- Sr<sub>0.114</sub>Ba<sub>0.886</sub>O<sub>2</sub> in I4/mmm, disordered solid solution: hybrid DFT (HSE06) calculated energy gap including spin-orbit interaction 3.92 eV, calculated band gap bowing parameter -0.14 eV
- NiO<sub>5</sub>Te<sub>2</sub> in Pnma: r2SCAN+U heat of formation -1.20 eV/atom
- CdZnPdF6 in P-31c: DFT (r2SCAN) separation of the two highest valence bands in the VBM spin channel 0.00 eV
- Zr<sub>3</sub>Au/BP (110): r2SCAN with HSE06 band edges (remark: this method failed its lab check) n-type SBH 1.44 eV, p-type SBH 0.51 eV
- Se<sub>4</sub>Te in Cc, negative charge carriers (e⁻): r2SCAN+SOC (remark: The undoped crystal's own electrons and holes change the coefficient by 10 μV/K or more up to 10¹⁸ per cm³ at 600 K and up to 10¹⁹ at 900 K, and the second set's often at heavier doping and lower temperature too. Those values, of which some even have their sign reversed, hang on the gap, and on giving electrons and holes the same relaxation time. r2SCAN usually makes a gap too narrow. HSE06 gives these bands a gap of 1.09 eV) 900 K Seebeck coefficient when doped to 1e+19 carriers per cubic centimeter -275 uV/K, 900 K Seebeck coefficient when doped to 1e+20 carriers per cubic centimeter -326 uV/K, 900 K Seebeck coefficient when doped to 1e+21 carriers per cubic centimeter -136 uV/K
- DyNi4As3 in No. 123, (102)-oriented surface: DFT (r2SCAN) r2SCAN E<sub>ads</sub>(CH<sub>4</sub>, molecular) -0.16 eV
- C10H24AlN3 in P-1: r2SCAN+rVV10 band-gap shift per unit pressure 207 meV/GPa, calculated volume deformation potential of the band gap a<sub>V</sub> -2.35 eV, calculated direct band gap deformation potential ∂E<sub>g</sub>,dir/∂ln V -2.35 eV, modulus of hydrostatic compression 11.4 GPa
- MgTi<sub>5</sub> in P-6m2: HSE03 lowest optical phonon frequency at Γ (imaginary shown as negative) 54.17 cm^-1
- AuMgSr<sub>2</sub> in Amm2: DFT (r2SCAN) free-carrier plasma energy without interband screening 3.71 eV, minimum principal-axis bare plasma energy ħω_p,min 3.01 eV, lowest volume plasmon energy E<sub>p</sub> 4.33 eV, spectral width of the transmission window above the plasmon 0.00 eV, plasmonic figure of merit −ε′/ε″ at 633 nm 1.4, opaque-surface solar absorptance α<sub>sol</sub> 28 %
- Ba4InSbO8 in Cmmm, holes: r2SCAN+SOC 600 K Seebeck coefficient when doped to 1e+18 carriers per cubic centimeter 804 uV/K, 600 K Seebeck coefficient when doped to 1e+19 carriers per cubic centimeter 606 uV/K, 600 K Seebeck coefficient when doped to 1e+20 carriers per cubic centimeter 408 uV/K, 600 K Seebeck coefficient when doped to 1e+21 carriers per cubic centimeter 214 uV/K
- CmCl<sub>3</sub> in P6<sub>3</sub>/m: DFT (r2SCAN) mean atomic volume 25.2 Å³ per atom
- WSeS in P-3m1, Se vacancy, site 2d at 1/3 2/3 0.44: r2SCAN+rVV10 with HSE06 band edges (0/−2) defect level above the top of the valence band 1.12 eV, (0/−2) defect level below the bottom of the conduction band 0.06 eV
- TeZr<sub>2</sub> in P6<sub>3</sub>/mmc, on the lattice of Zr2Se: DFT (r2SCAN) lowest optical phonon frequency at Γ (imaginary shown as negative) 76.46 cm^-1
- BaO<sub>4</sub>W in Cmcm, holes in the valence band: HSE06+SOC maximum power factor divided by relaxation time at room temperature 27 ×10¹⁰ W/(m K² s), maximum power factor divided by relaxation time at 600 K 44 ×10¹⁰ W/(m K² s), maximum power factor divided by relaxation time at 900 K 51 ×10¹⁰ W/(m K² s)
- F<sub>5</sub>HgRb<sub>2</sub> in C2/c: DFT (r2SCAN) heat of formation -2.18 eV/atom
- CrO<sub>4</sub>Sr in Cmcm: DFT (r2SCAN) V<sub>zz</sub> at the Sr nucleus -2.92 ×10²¹ V/m², η<sub>Q</sub>(Sr) 0.61, magnitude of e²qQ/h at the Sr site 21.6 MHz, highest-frequency Sr NQR line 3.48 MHz, V<sub>zz</sub> at the Cr nucleus -0.71 ×10²¹ V/m², η<sub>Q</sub>(Cr) 0.42; vs measured: CrO4Sr (P21/c): field gradient asymmetry 0.33 (for Sr, by nuclear magnetic resonance), quadrupole coupling 35 MHz (for Sr, for ⁸⁷Sr, by nuclear magnetic resonance)
- CuMo in P4/mmm, (110) face, 5.4 Å film: HISS (remark: doubtful: it includes the strain energy of another functional's geometry) specific surface energy 2.78 J/m2
- AlGeTe<sub>3</sub> in P-31m, ultrathin sheet, 2 layers: rVV10 energy of cleavage 0.34 J/m2
- LaO<sub>4</sub>Sr in Cm: DFT (r2SCAN) m<sub>e</sub>* (DOS) 3.6 mₑ, 300 K effective density of conduction-band states N<sub>C</sub> 1.7e+20 cm^-3, splitting between the lowest CB and the next like-spin CB 4.18 eV, energy distance to the bottom of the conduction band of opposite spin 4.08 eV, hole effective mass m<sub>p</sub>* 3.4 mₑ, density of states effective mass of holes 2.3 mₑ
- CLu<sub>2</sub>N<sub>2</sub>O<sub>2</sub> in P-3m1: HSE06+BSE (remark: doubtful) binding energy E<sub>b</sub> of the lowest-energy direct exciton 0.709 eV, n at 589 nm including e–h interaction 2.053
- Sc4Mg3Fe in Im-3m: DFT (r2SCAN) mean atomic volume 21.7 Å³ per atom
- LaAuO3 in P21/m: DFT (r2SCAN) static k value 12.0
- Mg<sub>2</sub>O<sub>7</sub>SrZr<sub>2</sub> in Imm2, on the lattice of SrMg2Ti2O7: DFT (r2SCAN) average distance from each atom to its closest neighbor 2.047 angstrom, average distance from the Zr site to its 5 nearest neighbors 2.000 angstrom
- Mg<sub>3</sub>O<sub>4</sub>Zn in Cmmm: r2SCAN shifted to the HSE06 gap photon energy hν at the 1 per micron onset of direct absorption 5.73 eV, calculated optical absorption onset relative to E<sub>g</sub> 0.43 eV, photon energy hν at the 10 per micron onset of direct absorption 6.18 eV, direct absorption coefficient at 589 nm 0.00 per μm, photovoltaic efficiency limit of a 0.5 μm film from direct optical transitions 0.0 %
- Li3CuCl4 in R3m, (11-20) surface, 3.8 Å film: DFT (PBEsol) surface IP 6.06 eV
- Ni<sub>9</sub>SrZn<sub>4</sub> in I4/mcm: DFT (r2SCAN) V<sub>zz</sub> at the Sr nucleus -2.43 ×10²¹ V/m², η<sub>Q</sub>(Sr) 0.00, magnitude of e²qQ/h at the Sr site 17.9 MHz, highest-frequency Sr NQR line 2.98 MHz, V<sub>zz</sub> at the Zn nucleus -3.72 ×10²¹ V/m², η<sub>Q</sub>(Zn) 0.27
- Cs<sub>2</sub>F<sub>5</sub>Tl in C2/m: DFT (r2SCAN) effective mass of electrons 0.86 mₑ
- Au<sub>8</sub>Y in I4/mmm: DFT (r2SCAN) heat of formation -0.29 eV/atom
- CoSiW in Ama2, (100) face, no spin: DFT (r2SCAN) specific surface energy 3.07 J/m2
- Ni2CuZn6 in P-3m1: DFT (r2SCAN) V<sub>zz</sub> at the Ni nucleus -0.45 ×10²¹ V/m², η<sub>Q</sub>(Ni) 0.00, magnitude of e²qQ/h at the Ni site 1.78 MHz, highest-frequency Ni NQR line 0.889 MHz, V<sub>zz</sub> at the Cu nucleus 0.27 ×10²¹ V/m², η<sub>Q</sub>(Cu) 0.00
- SrZn3Al4 in P4/mmm: DFT (r2SCAN) real part ε<sub>1</sub> of the complex permittivity for 633 nm light 7.1, ε″(633 nm) 28
- Ac<sub>2</sub>BiRb<sub>3</sub>S<sub>6</sub> in C2/m, hydrogen interstitial defect: r2SCAN+rVV10 with HSE06 band edges zero-phonon line energy E<sub>ZPL</sub> for capture of an electron by the defect with charge 0 2.04 eV, reorganisation energy λ for electron capture by a centre of charge 0 1.78 eV